formula & symmetry & system & functional & volume [Å³/atom] & observed \\
\hline
ScPt2In & Fm-3m & - & r²SCAN & 18 & - \\
AlCu & P4/mmm & - & GGA-PBE & 13 & AlCu (C2/m): volume 14.03 Å³/atom (diffraction) \\
Pb$_{2}$SeTe & P4/mmm, no. 123 & - & PET-OMAD-S (machine-learned potential) & 31 & - \\
zinc-blende ZnS & F-43m & -3% uniaxial strain along [001] & PET-OMat-S (machine-learned potential) & 20 & unstrained ZnS (F-43m): volume 19.78 Å³/atom (diffraction) \\
white tin (tin) & - & external pressure of 3 GPa & GFN1-xTB (tight binding) & 22 & Sn (I41/amd) at ambient pressure: volume 27.05 Å³/atom (diffraction) \\
N$_{3}$ScTi$_{2}$ & I4/mmm, no. 139 & - & r²SCAN & 10 & - \\
LaSn & Cmcm, no. 63 & - & r2SCAN+rVV10 & 32 & - \\
Ga$_{4}$MgMn$_{6}$Sn$_{2}$ & P6/mmm, no. 191 & - & r²SCAN & 17 & - \\
KPO3 & P21/c & - & r²SCAN & 15 & KPO3 (Pnma): volume 17.11 Å³/atom (diffraction) \\
Au$_{6}$CaP$_{2}$ & I4/mmm, no. 139 & - & r2SCAN+rVV10 & 18 & - \\
CSiTaW & P3m1, no. 156 & - & r²SCAN & 13 & - \\
AlAs$_{4}$GaIn$_{2}$ & I-4, no. 82 & - & PET-OMAD-S (machine-learned potential) & 25 & - \\
Cd$_{2}$Se$_{4}$Sn & P222$_{1}$, no. 17 & - & r2SCAN+rVV10 & 29 & - \\
thiogallate-type cadmium aluminum selenide & - & - & PET-OMAD-S (machine-learned potential) & 25 & volume 25.20 Å³/atom (diffraction) \\
CsCl-type cobalt aluminide & - & external pressure of 10 GPa & MEAM (force field) & 11 & - \\
CsTl2TaSe4 & I-42m & - & r2SCAN+rVV10 & 33 & - \\